At the SOGGA11 level, K2NaAuO [#123] (remark: without LO-TO splitting) shows an ω_max(Γ) of 274 cm-1.
According to r2SCAN + SOC, holes in YCuS2 [Pnma] has a (PF/τ)_max (300 K) of 11 ×10¹⁰ W/(m K² s), a (PF/τ)_max (600 K) of 26 ×10¹⁰ W/(m K² s) and a (PF/τ)_max (900 K) of 37 ×10¹⁰ W/(m K² s).
At the r²SCAN level, La2Cu3Al [#194] shows a N(EF) of 0.41 per eV per atom.
According to r²SCAN, La2CuAu [#26] has a mean Bader charge on lanthanum atoms of 1.30 e, a mean Bader charge on copper atoms of -1.01 e and a mean Bader charge on gold atoms of -1.58 e.
According to r2SCAN+rVV10 with HSE06 band edges, a Zn-on-Te antisite defect (ZnTe) in MgZn2Te3 [#9] (site 4a at 0.37 0.24 0.63) has a luminescence band width at room temperature for capture of a hole by the defect with charge -1 of 0.31 eV.
At the r2SCAN+rVV10 level, Ba4Pt2I [#166] shows a reflectivity at 450 nm of 13 %, a reflectivity at 550 nm of 13 %, a reflectivity at 633 nm of 32 % and a reflectivity at 650 nm of 35 %.
At the r²SCAN level, KCa2Ta3O10 [#123] shows an energy above the convex hull of 71 meV/atom, a cohesive energy of 6.71 eV per atom, a density of 5.98 g cm⁻³ and a DFT+SOC formation energy of -3.129 eV per atom.
At the r²SCAN level, MoAl12 (310) [#204] shows a surface energy γ of 1.3 J/m2.
According to r2SCAN+rVV10, CuSbTe [#12] has a N(EF) of 0.093 per eV per atom.
At the HSE06 level, NaCaTaS4 [#11] shows a theoretical lowest direct bandgap of 3.25 eV, a theoretical band-gap energy (incl. SOC) of 3.13 eV and a theoretical minimum vertical band gap in the presence of SOC of 3.25 eV.
At the r2SCAN+rVV10 with HSE06 band edges level, a tetragonal K2HgO2(110)/TiO2(101) (I41/amd) junction shows a VBO (K2HgO2 − TiO2) of 0.468 eV and a CBO (K2HgO2 − TiO2) of 0.163 eV.
According to rev-vdW-DF2, Hf2ZrSe3Te3 [#156] has a formation energy per atom of -1.1 eV per atom.
According to r2SCAN+rVV10, layered perovskite Ca3Ti2O7(110) on top of cubic MgAl2O4(111) has a W_sep of 2.44 J/m2, a shortest distance across the interface of 1.86 Å and an interface dipole Δ of -0.282 eV.
At the r²SCAN level, Ba2Pd(PO4)2 [#12] shows a valence-band Fröhlich constant of 10.4 and an average LO phonon energy of 46 meV.
According to r2SCAN+U shifted to the HSE06 gap, Fe2P5O15 [#7] has a static index of refraction (electronic only) of 1.67, an ion-clamped dielectric constant of 2.78, an index of refraction at 589 nm of 1.69, a long-wavelength refractive-index anisotropy of 0.044, a birefringence at a wavelength of 589 nm of 0.050 and a photon energy at which the direct absorption coefficient reaches 1 μm⁻¹ of 3.21 eV.
According to r²SCAN, Cu12Zn3Ge [P4/mmm] has a shortest Cu–Zn bond length of 2.55 Å, a first-neighbor distance r(Cu–Cu) of 2.56 Å and a shortest Cu–Ge bond length of 2.58 Å.
According to r2SCAN+rVV10 with HSE06 band edges, a La-on-Ge antisite defect (LaGe) in TlLaGeSe4 [#61] has an emission linewidth at room temperature for electron capture by the 0 charge state of 0.40 eV.
At the r²SCAN level, amorphous 96.4ZrO2-3.6Nb2O5 (mol%) (remark: a learned potential made the glass) shows a static dielectric constant ε0 of 24.961.
At the r²SCAN level, YNi3 [#160] shows an average volume per atom of 14 A^3/atom. As measured, YNi3 (R-3m) has a volume of 14.57 Å³/atom (diffraction).
At the r²SCAN level, Cs5AuCl4 [#139] shows a density of 3.794 g cm⁻³, a mean nearest-neighbor separation of 3.500 Å, an a of 4.989 Å, a unit-cell edge length c of 35.29 Å and an average Cl-site bond length (6 nearest neighbors) of 3.522 Å.
According to r2SCAN+U, CrGeRuO6 [P42nm] (temperature: 300) has a four-phonon scattering fraction for heat-carrying modes at room temperature from the Boltzmann transport equation with r2SCAN+U of 2.6 %, a r2SCAN+U BTE phonon MFP at 50% thermal conductivity accumulation at room temperature of 95.2 nm and an increase in κL for isotopically pure versus natural material at room temperature in r2SCAN+U of 3.3 %.
According to r2SCAN+rVV10, ordered Ba0.5Sr0.5S [#129] (at 600 K) has a cutoff frequency for 50% of the phonon heat transport in 100 nm grains of 61 cm-1 and a cutoff frequency for 90% of the phonon heat transport in 100 nm grains of 120 cm-1.
According to r2SCAN+rVV10, BaSrPdAl [#160] has a shortest Pd–Al bond length of 2.55 Å, a shortest Sr–Pd bond length of 3.32 Å and a shortest Ba–Al bond length of 3.45 Å.
At the r²SCAN level, PbZrV2O8 [#164] shows an energy above the convex hull of 32 meV/atom, a cohesive energy of 6.03 eV per atom, a density of 4.62 g cm⁻³ and a DFT+SOC formation energy of -2.615 eV per atom.
According to r2SCAN+rVV10, C18H14Cl2N2Pd [#15] has an energy separation ΔE to the next valence band of 0.00 eV.
According to r²SCAN, LaScS3 [#62] (at 600 K) has a cutoff frequency for 50% of the phonon heat transport in 100 nm grains of 54 cm-1 and a cutoff frequency for 90% of the phonon heat transport in 100 nm grains of 241 cm-1.
At the r²SCAN level, ZrTi2O6 [Cm] shows a formation energy per atom of -3.4 eV per atom.
At the r²SCAN level, Mn2AgAu9 [P4/mmm] shows a manganese electric field gradient (Vzz) of -0.09 ×10²¹ V/m², a Mn NQCC (absolute value) of 0.714 MHz and a highest nuclear quadrupole resonance frequency of manganese of 0.209 MHz.
At the r²SCAN level, a neutral missing Li atom (VLi) (site 1 of 4) in Li4CuCl5 [#160] (40-atom cell) (remark: doubtful: the moment doesn't fit the electron count, so bands are partly filled on this k-mesh) shows a total spin magnetic moment of the cell of 0.781 μB and a maximum spin magnetic moment on a single atom of 0.169 μB.
According to r2SCAN+rVV10, BaBiCuSe3 [#11] has a 46 component of the elastic stiffness tensor in Voigt notation of -0.7 GPa.
According to PBEsol, AgBi3O6 [P2/m] has an average volume per atom of 15 A^3/atom.
According to r²SCAN, BaRhAsO6 [#149] has a barium phonon band centre of 91 cm-1, a rhodium phonon band centre of 274 cm-1, an arsenic phonon band centre of 282 cm-1 and an oxygen phonon band centre of 455 cm-1.